First-principles data

We ran HSE06 on MnSb2O6 (P42/mnm) and found that its calculated electronic band gap is 0.96 eV. In experiments on MnSb2O6 (P321), the band gap is 1.78 eV (nanostructure, photoacoustic spectroscopy). When Fe₄IrRh₃ (Pmmm) is calculated with r2SCAN, the magnitude of the Fe spin magnetic moment with spin-orbit coupling is 3.45 Bohr magnetons, the magnitude of the Rh spin magnetic moment with spin-orbit coupling is 1.15 Bohr magnetons, the magnitude of the Ir spin magnetic moment with spin-orbit coupling is 0.99 Bohr magnetons and the total ms (with SOC) is 17.84 μB per formula unit. When BS (Fmm2) (on the lattice of BSe) is calculated with HSE06+BSE, the binding energy Eb of the lowest-energy direct exciton is 0.476 eV, the first bright exciton energy EX is 3.135 eV and the n_BSE(589 nm) is 2.588. When As₄Fe (C2/m) is calculated with r2SCAN, the K/G is 1.31, the vl is 5.82 km/s, the transverse speed of sound is 3.58 km/s, the Debye-averaged speed of sound is 3.95 km/s, the Debye temp. is 448 K and the minimum lattice thermal conductivity is 1.0 W m⁻¹ K⁻¹. When CNbTa(20-1) (C2/m) (terminated by Nb over C) is calculated with r2SCAN, the workfunction is 4.38 eV. When CoNi₂Sn₄ (R-3m) is calculated with r2SCAN, the resistivity × MFP, worst axis is 47.6 ×10⁻¹⁶ Ω m². When Ca₂O₃Pd (Immm) is calculated with r2SCAN, the K/G is 1.88, the vl is 6.56 km/s, the transverse speed of sound is 3.66 km/s, the Debye-averaged speed of sound is 4.08 km/s, the Debye temp. is 515 K and the minimum lattice thermal conductivity is 1.4 W m⁻¹ K⁻¹. When Hf₂N₂O (P1) is calculated with r2SCAN, the calculated lowest direct energy gap with spin–orbit effects is 2.43 eV. When Fm-3m KBr(100) grown on P6₃/mmc InGaO₃(10-12) is calculated with r2SCAN+rVV10, the separation work is 0.43 J/m^2, the d_min (film–substrate) is 2.61 angstrom and the interface dipole potential step ΔV is -1.34 eV. When Mn₃PdS₆ (C2/m) is calculated with r2SCAN, the Debye velocity vD is 2.72 km/s, the fastest elastic wave speed in any crystal direction is 6.25 km/s, the slowest speed of sound in any crystal direction is 1.42 km/s, the Zac (polycrystalline) is 21.1 MRayl and the minimum lattice thermal conductivity at 300 K (Cahill model) is 0.73 W m⁻¹ K⁻¹. When Cu₂PSe₄ (I-42m) is calculated with r2SCAN, the electronic density of states near the Fermi level (within about 0.2 eV) is 0.843 states/eV per atom. When BiLi₆NaO₆ (R-3m) is calculated with r2SCAN, the average Bader volume of Na is 10.3 Å^3, the average Bader volume of Li is 2.9 Å^3, the average Bader volume of Bi is 12.7 Å^3 and the average Bader volume of O is 17.5 Å^3. When CsGeHoSe₃ (P2₁/m) is calculated with r2SCAN+rVV10 (remark: 4f levels left out), the energy above the convex hull is 19 meV per atom and the ρ_calc is 5.28 g/cm³. When O₂Se (P4₂/mbc) is calculated with HSE06, the calculated direct band gap is 5.34 eV. When Al₂Fe₃Mo (P3m1) is calculated with r2SCAN, the mean atomic volume is 13.2 A^3/atom. When La₂MgP₃Pd₄ (P-4m2) is calculated with r2SCAN, the volume-specific absorption cross-section σ_abs/V of a small sphere in H₂O (400–700 nm) is 15 μm²/μm³ and the volume-specific absorption cross-section σ_abs/V of a small sphere in H₂O (700–1350 nm) is 7.6 μm²/μm³. When AgCaGa₄ (Cmcm) is calculated with r2SCAN, the interband ε2 at 3 eV is 12 and the interband ε2 at 5 eV is 4.0. We ran HSE06 on CoLaZn (P-6m2) (on the lattice of LaIrZn) (remark: doubtful: the cells may be in different spin or electronic states, so their differences needn't come from the stated change) and found that its electronic density of states near the Fermi level (within about 0.2 eV) is 0.718 states/eV per atom. We ran r2SCAN+SOC on ordered K₂Se₀.₅S₀.₅ (R-3m) and found that its valence-band spin splitting is 0.00 meV, its valence-band spin-splitting coefficient α is 0.00 eV Å, its SOC-induced conduction-band spin splitting is 0.00 meV and its CB spin-splitting coefficient α is 0.00 eV Å. When Al₁₆Pd₇Sc₆ (Fm-3m) is calculated with r2SCAN, the K0 is 123 GPa. We ran r2SCAN+rVV10 on Td-IrNbTe₄ and found that its average Bader volume of Ir is 19.4 Å^3, its average Bader volume of Nb is 14.7 Å^3 and its average Bader volume of Te is 31.4 Å^3. We ran r2SCAN on Au₂BaP₄ (Fddd) (at 600 K) and found that its heat-carrier mean free path (median) is 4.3 nm, its median heat-carrier speed is 1.8 km/s and its median relaxation time of heat-carrying phonons is 2.1 ps. We ran r2SCAN on O₇P₂Si (P2₁/c) (at 300 K) and found that its heat-carrier mean free path (median) is 73 nm, its median heat-carrier speed is 5.2 km/s and its median relaxation time of heat-carrying phonons is 12 ps. We ran r2SCAN+rVV10 on C₂₀H₁₈O (P-1) and found that its E(VB) − E(VB−1) is 0.25 eV.